DFT results

crystal  space group  case  method  result  lab value
Fr$_2$Zr(PO$_4$)$_2$  P-3m1  -  hybrid DFT (HSE06)  calculated smallest direct gap 5.92 eV; calculated band-gap energy (incl. SOC) 5.88 eV; calculated smallest direct gap including spin–orbit coupling (SOC) 5.88 eV  -
BaSr$_2$Al$_2$Sn$_2$  Immm  -  DFT (r2SCAN)  interband contribution to ε$_2$ at 0.5 eV 4.6; interband contribution to ε$_2$ at 0.75 eV 6.0; interband contribution to ε$_2$ at 1 eV 6.6; interband contribution to ε$_2$ at 1.25 eV 10; interband contribution to ε$_2$ at 1.5 eV 11; interband contribution to ε$_2$ at 2 eV 16  -
RbK2H2F  I4/mmm  (001) in-plane biaxial strain of -0.75%  DFT (PBEsol)  frequency of the lowest Γ-point optical mode (negative values denote imaginary frequencies) 61.35 1/cm; mean clamped-ion dielectric constant 2.604; polarization-averaged long-wavelength refractive index 1.614; double refraction (n$_e$ − n$_o$) 0.004  -
Tl2NpBr8  C2/m  -  r²SCAN+rVV10  enthalpy of formation -1.03 eV atom⁻¹  -
Mg2Zn3STe4  R3m  -  PET-MAD-S 1.6 (machine-learned potential)  Voigt–Reuss–Hill shear modulus 18.43 GPa; aggregate Young's modulus Y (VRH) 48.48 GPa; elastic modulus C$_{11}$ 71.35 GPa; elastic modulus C$_{12}$ 29.36 GPa; elastic modulus C$_{13}$ 26.48 GPa; elastic modulus C$_{33}$ 87.56 GPa  -
Fe3Sn  Pm-3m  -  DFT (r2SCAN)  crystallographic density D$_x$ 8.49 g/cm^3; E$_{compound}$ − E$_{competing}$ phases 92 meV per atom; cohesive energy per atom 4.22 eV atom⁻¹; density of states at the Fermi energy 0.39 per eV per atom  -
SnS(100) [Pnma]/Ga$_2$Te$_5$(100) [I4/m] stack  -  -  r²SCAN+rVV10  interfacial work of separation 0.22 J m-2; minimum interfacial distance 3.52 angstrom; interface dipole (ID) -0.01 eV  -
Ca$_2$MgRh$_3$  P6$_3$/mmc  -  DFT (r2SCAN)  volume 18.5 Å³ per atom  -
β-chromic phosphate  Cmcm  spin-polarized, FM  optB88-vdW  maximum local spin moment 2.761 μB  CrPO4 (Cmcm): ordered moment = 2.55 μB (for Cr, 5 K, powder neutron diffraction)
Pt$_3$PdGe$_4$  Pm  -  DFT (PBEsol)  calculated bandgap energy 0.00 eV  -
TiH$_2$(101) [I4/mmm]/MgB$_2$(0001) [P6/mmm] stack  -  -  r²SCAN+rVV10  interfacial work of separation 4.89 J m-2; minimum interfacial distance 2.16 angstrom; work function of TiH$_2$ minus that of MgB$_2$ -1.79 eV  -
Ni$_2$MnIrO$_8$  Cmmm  -  r²SCAN+U  crystallographic density D$_x$ 6.84 g/cm^3  -
ordered Ga$_{1.5}$Al$_{0.5}$O$_3$  Cm  -  DFT (r2SCAN)  magnetic moment per atom 0.00 Bohr magnetons per atom  -
CaLa$_2$Se$_3$  P-3m1  -  DFT (PBEsol)  calculated bandgap energy 0.00 eV  -
Ba$_7$Pt$_5$  C2/m  -  DFT (r2SCAN)  N(E$_F$) including spin-orbit coupling 0.49 per eV per atom  -
Mg$_2$FeWO$_6$  P2$_1$/c  -  r²SCAN+U  enthalpy of formation -2.39 eV atom⁻¹  -